Measurements on BiOCl (P4/nmm) find a volume of 18.49 Å³/atom (293 K, diffraction). tetragonal bismuth(III) oxychloride was studied in optB86b-vdW, where its volume equals 18.8 Å³/atom.
Within DFT-HSE06, YIO4 [Pc, No. 7] is found to have a volume of 13.3 Å³/atom.
As measured, PbS (Fm-3m) has a volume of 26.06 Å³/atom (250 K, diffraction). lead monosulfide [P6_3/mmc, No. 194] was studied in DFT-PBEsol, where its volume equals 31.3 Å³/atom.
Within PET-OMAD-S (machine-learned potential), TiPtSi [Pnma] (+1.6% biaxial strain in the (001) plane) is found to have a volume of 14.8 Å³/atom.
Measurements on unstrained InP (F-43m) find a volume of 25.41 Å³/atom (diffraction). cubic indium monophosphide [F-43m, No. 216] (uniaxially strained by -1.2% along [110]) was studied in DFT-PBE, where its volume equals 26.3 Å³/atom.
Ba3BiN [P63/mmc] was studied in DFT-r2SCAN, where its volume equals 34.4 Å³/atom.
Experimentally, unstrained Pt2Si (I4/mmm) has a volume of 15.49 Å³/atom (diffraction). Within revPBE, Pt2Si [I4/mmm] (-3% biaxial strain in the (001) plane) is found to have a volume of 15.6 Å³/atom.
Within r²SCAN+rVV10, TlLaSe2 [P6_3/mmc, No. 194] is found to have a volume of 31.8 Å³/atom.
rutile platinic oxide was studied in DFT-PBEsol, where its volume equals 10.9 Å³/atom.
Cu14ZnB22O33 [Cm, No. 8] was studied in DFT-r2SCAN, where its volume equals 10.7 Å³/atom.
Measurements on BN (F-43m) find a volume of 5.91 Å³/atom (diffraction). boron nitride [F-43m, No. 216] was studied in PET-OMat-S (machine-learned potential), where its volume equals 5.9 Å³/atom.
Within DFT-r2SCAN, ScGaAl3 [Cmmm] is found to have a volume of 16.8 Å³/atom.
Within DFT-r2SCAN, Li12CaHg [Fm-3c, No. 226] is found to have a volume of 21.9 Å³/atom.
Within MACE-MPA-0 (machine-learned potential), ordered Hf0.5Zr0.5Si [P2_1/m, No. 11] is found to have a volume of 17.3 Å³/atom.
Within DFT-r2SCAN, Ba3GaN3 [P6_3/m, No. 176] is found to have a volume of 22.9 Å³/atom.
NiRhAl4 [Pmn2_1, No. 31] was studied in DFT-r2SCAN, where its volume equals 13.7 Å³/atom.
GaB3P4 [P-43m] was studied in PET-OMat-S (machine-learned potential), where its volume equals 13.8 Å³/atom.
Within r²SCAN+D4, GaGe3HTe4 [P3m1, No. 156] is found to have a volume of 27.0 Å³/atom.
Experiment gives VCl3 (R-3) a volume of 22.62 Å³/atom (diffraction). vanadium trichloride [C2/c, No. 15] was studied in r²SCAN+U+rVV10, where its volume equals 23.9 Å³/atom.
Ti3Te [Fm-3m, No. 225] was studied in DFT-r2SCAN, where its volume equals 17.6 Å³/atom.
In the lab, Li2Se (Fm-3m) at ambient pressure shows a volume of 18.05 Å³/atom (diffraction). antifluorite dilithium selenide (1.5 GPa) was studied in DFT-PBEsol, where its volume equals 16.8 Å³/atom.
As measured, unstrained NbN (P63/mmc) has a volume of 10.55 Å³/atom (diffraction). anti-NiAs-type niobium(III) nitride (biaxially strained by -2.4% in the (0001) plane) was studied in DFT-PBEsol, where its volume equals 10.1 Å³/atom.
In the lab, SbSBr (Pnma) shows a volume of 26.18 Å³/atom (diffraction). Within r²SCAN+D4, antimony sulfide bromide [Pmc2_1, No. 26] is found to have a volume of 27.7 Å³/atom.
Experiment gives Ba3Al2Si2 (Immm) a volume of 29.86 Å³/atom (diffraction). Ba3Al2Si2 [Immm, No. 71] was studied in DFT-PBEsol, where its volume equals 30.2 Å³/atom.
Within DFT-r2SCAN, LuIr2Ga [Cmcm, No. 63] is found to have a volume of 17.0 Å³/atom.
Within DFT-r2SCAN, Sn3Sb2Te3 [P4/mmm] is found to have a volume of 31.3 Å³/atom.
Within rev-vdW-DF2, KNa2H3 [P-3m1, No. 164] is found to have a volume of 16.5 Å³/atom.
Measurements on Na3CoO3 (P-1) find a volume of 13.78 Å³/atom (diffraction). Within DFT-PBE, Na3CoO3 [P-1] is found to have a volume of 14.2 Å³/atom.
Experimentally, Pd (Fm-3m) has a volume of 14.71 Å³/atom (diffraction). Within DFT-r2SCAN, Pd [Fm-3m] is found to have a volume of 14.9 Å³/atom.
LaOsGe [P4/nmm, No. 129] was studied in DFT-PBE, where its volume equals 22.5 Å³/atom.
Within DFT (LDA), CuBaAs [P-6m2, No. 187] is found to have a volume of 23.5 Å³/atom.
Within DFT-PBEsol, rock-salt magnesium selenide is found to have a volume of 20.2 Å³/atom.